First-principles data

We ran r2SCAN with HSE06 band edges on the fluorine vacancy (V_F) in HfAg2F6 [P-62m] (3g site at (0.66, 0, 0.5)) and found that its zero-phonon line for hole capture in charge state -1 is 3.36 eV, its relaxation energy for hole capture in charge state -1 is 0.95 eV, its average vibrational quantum for hole capture by a center of charge -1 is 34 meV, its lower limit on the Huang–Rhys factor for hole capture by a center of charge -1 is 27.6, its classical nonradiative hole-trapping barrier (defect charge -1 before capture) is 1.52 eV and its peak photon energy emitted if hole capture by the -1 charge state is radiative is 2.41 eV.

When AlTaN [P4/nmm] is calculated with DFT (PBEsol), the wavenumber of the lowest-lying optical phonon at the Brillouin zone centre (negative if imaginary) is 89.52 cm^-1.

We ran r2SCAN+rVV10 on Y4GeTe4 [C2/m] and found that its avg. Bader vol. (Y) is 16.4 Å^3, its avg. Bader vol. (Ge) is 36.9 Å^3 and its avg. Bader vol. (Te) is 44.3 Å^3.

We ran r2SCAN meta-GGA on the (10-11) surface of C14 Laves phase Fe2Ti (top layer half a layer of Fe, then TiFe) and found that its E_vac − E_F is 3.59 eV.

We ran r2SCAN meta-GGA on the (010) surface of GaNb3C [Cmcm] and found that its E_vac − E_F is 4.56 eV.

When CuY3SiS7 [P63] (for T = 300 K) is calculated with r2SCAN meta-GGA, the κ_lat is 2.2 W m-1 K-1, the lattice thermal conductivity κ_pure of isotopically pure material is 2.2 W m-1 K-1, the κ_lat (grain size 100 nm) is 1.6 W m-1 K-1, the lattice thermal diffusivity is 1.2 mm²/s, the C_V/V is 1.83 MJ/(m³ K) and the heat-capacity-weighted anharmonic linewidth (% of frequency) is 1.6.

When SnPt4Sr2Ge3 [P-4m2] is calculated with r2SCAN meta-GGA, the ΔH_f is -0.83 eV per atom.

We ran HSE06 hybrid DFT on Cs2K2Cd3O5 [P-1] and found that its calculated E_g is 2.60 eV.

We ran r2SCAN+rVV10 on the Al-ended Ti2AlN(0001) (211 MAX structure)/In(101) interface and found that its reversible work per unit area to separate the interface into two free surfaces is 1.45 J/m^2, its interfacial work of adhesion (bounded above by 2γ of the metal) is 1.03 J/m^2, its Young contact angle θ_Y is 0 degrees and its interface spacing is 2.50 Å.

When AlMn2Na6O3F7 [P3m1] is calculated with r2SCAN+U, the shear modulus G is 20 GPa and the modulus of elasticity is 55 GPa.

When Y3Co2Au [P4/mmm] is calculated with r2SCAN meta-GGA, the density of states at the Fermi level is 0.46 per eV per atom.

When FePd(100) deposited on NiSi2(110) is calculated with r2SCAN+rVV10, the work per unit area to separate the interface into two free surfaces is 3.38 J/m^2, the minimum atom–atom distance between film and substrate is 2.50 Å and the Φ(FePd) − Φ(NiSi2) is -0.50 eV.

When PbAuEr [F-43m] is calculated with r2SCAN meta-GGA, the occupation n_6p per Pb atom is 3.1 and the occupied Pb 6p band center relative to the Fermi level is -2.83 eV.

When KCrSe2O8 [C2/m] is calculated with r2SCAN meta-GGA, the absolute value of the nuclear quadrupole coupling constant of chromium is 3.98 MHz, the highest zero-field quadrupole resonance frequency of the Cr nuclei is 2.16 MHz, the V_zz at the Se nucleus is -5.88 ×10²¹ V/m² and the asymmetry parameter of the electric field gradient at Se is 0.30.

Measurements on Zn2MoO7Te (P21) find a volume of 14.14 Å³/atom (293 K, diffraction). We ran r2SCAN meta-GGA on Zn2MoO7Te [P21] and found that its mean atomic volume is 14.2 Å3/atom.

We ran r2SCAN meta-GGA on Gd4Ba3O9 [R32] and found that its Curie-Weiss temperature θ_CW is -8.0 K.

We ran HSE06 hybrid DFT on Zr4CN3 [Pmmm] (remark: without LO-TO splitting) and found that its top zone-centre optical mode is 592 cm^-1.

When TiAg [Fd-3m] is calculated with HSE06 hybrid DFT, the net magnetization is 0.99 μB/atom.

We ran HISS on Sc6Mg2C [Fm-3m] and found that its B_0 is 65 GPa.

As measured, undoped TiMgO3 (R-3) has a band gap of 3.7 eV (298 K). We ran PBEsol0 on a substitutional cadmium impurity at the titanium site (Cd_Ti) in geikielite (TiMgO3) [R-3] (7.14% Cd doping) and found that its calculated width of the largest electronic gap close to E_F is 3.409 eV, its calculated ε(lowest unoccupied) − ε(highest occupied) is 2.477 eV, its total magnetic moment per cell is 2 Bohr magnetons and its largest local magnetic moment (spin contribution) is 0.420 Bohr magnetons.

When the (10-11) surface of AlGaFe3 [R-3m] (8.3 Å thick layer) is calculated with PBEsol+DMFT, the largest lasting magnetic moment of any d shell in the paramagnetic regime is 1.944 Bohr magnetons and the maximum instantaneous local moment of a d shell is 2.385 Bohr magnetons.

When ZnNiNa2O4 [P2/m] (+2.4% [100] uniaxial strain) is calculated with DFT (PBEsol), the mean atomic volume is 10.2 Å3/atom.

We ran HSE06 hybrid DFT on a substitutional phosphorus impurity at the oxygen site (P_O) in amorphous O71.43Ta28.57 (⟨…⟩ over sites) (remark: this method failed its lab check; a learned potential made the glass) and found that its (1+/0) donor level above the valence band is 3.68 eV, its donor ionization energy (1+/0) is 1.21 eV, its acceptor ionization energy (0/1-) is 3.29 eV, its (0/1-) acceptor level below the conduction band is 1.60 eV, its (1+/1-) transition level above the valence band is 3.48 eV and its (1+/1-) transition level below the conduction band is 1.40 eV.

We ran r2SCAN meta-GGA on PuPaLi2Se4 [P2/m] and found that its ρ × λ (worst axis) is 218 ×10⁻¹⁶ Ω m² and its transport spin polarization P_t is 100 %.